## tetragonal intermetallic RuIr2Zn in P4/mmm
r2SCAN meta-GGA results
ħω_p (intraband, unscreened): 6.44 eV
smallest principal Drude plasma energy ħω_p: 5.44 eV
plasmonic figure of merit −ε′/ε″ at 633 nm: 0.38
solar-weighted absorptance of an optically thick sample: 28 %
luminous transmittance of a 10 nm thick film: 14 %
spectral width of the hyperbolic regime: 0.00 eV

## YMnFeO5 in Pbam
r2SCAN+U results
band gap pressure coefficient: 0.9 meV/GPa
calculated V(dE_g/dV): -0.17 eV
calculated rate of change of the minimum vertical gap with the natural logarithm of volume: 2.92 eV
slope of ln(magnetic moment) vs. ln(volume): 0.25
K: 178 GPa

## rhombohedral In7P6As in R3m
r2SCAN meta-GGA results
lowest Γ-point phonon frequency excluding acoustic modes (imaginary reported as negative): 29.78 cm^-1
isotropic average of the lattice thermal conductivity tensor at room temperature: 35.00 W m⁻¹ K⁻¹
κ_ph(300 K) perpendicular to the c axis: 36.69 W m⁻¹ K⁻¹
κ_L,c(300 K): 31.63 W m⁻¹ K⁻¹
average lattice thermal conductivity of the isotopically pure crystal at room temperature: 35.17 W m⁻¹ K⁻¹

## trigonal intermetallic LaAgAu2Al2 in P-3m1
r2SCAN meta-GGA results
N(E_F) including spin-orbit coupling: 0.46 per eV per atom

## monoclinic tin telluride (SnTe3) in P2_1/m, (001) surface plane
r2SCAN+rVV10 results
surface energy γ: 0.27 J/m2

## half-Heusler HfPtSn
rev-vdW-DF2 results
atomic volume: 21.3 A^3/atom
observed: volume = 20.94 Å³/atom (diffraction)

## monoclinic P2S7 in P2_1/c, holes
r2SCAN with spin–orbit coupling results
thermopower at 900 K for a doping level of 1e+18 cm⁻³: 735 μV K⁻¹
thermopower at 900 K for a doping level of 1e+19 cm⁻³: 537 μV K⁻¹
thermopower at 900 K for a doping level of 1e+20 cm⁻³: 339 μV K⁻¹
thermopower at 900 K for a doping level of 1e+21 cm⁻³: 152 μV K⁻¹

## cubic silver magnesium fluoride (Ag3Mg4F12) in Im-3
r2SCAN meta-GGA results
elastic constant C11: 147 GPa
elastic constant C12: 64.7 GPa
elastic constant C44: 38.3 GPa

## monoclinic Rb2RuBr4F2 in C2/m
r2SCAN+rVV10 results
V_zz at the F nucleus: 11.8 ×10²¹ V/m²
fluorine electric field gradient (EFG) asymmetry parameter: 0.02

## orthorhombic PdS2 in Pbca, Cl on S's site, in the growth that favours it most
r2SCAN+rVV10 with HSE06 band edges results
defect formation energy of the -1 charge state for E_F at the valence band edge: 2.02 eV

## NiPt2Cu4 in P1
r2SCAN meta-GGA results
occupation n_3d per Ni atom: 8.9
centroid of the occupied Ni 3d PDOS (E_F = 0): -1.54 eV
occupation n_5d per Pt atom: 9.1
centroid of the occupied Pt 5d PDOS (E_F = 0): -3.48 eV
occupation n_3d per Cu atom: 9.8
centroid of the occupied Cu 3d PDOS (E_F = 0): -2.64 eV

## SmZrSn in I4/mmm
r2SCAN, for the best-conducting or the mean polarisation results
remark: above a zero of ε1 at 0.92 eV that is too damped to count
energy of the first plasmon for the polarisation of highest conductivity or averaged over polarisations: 14.12 eV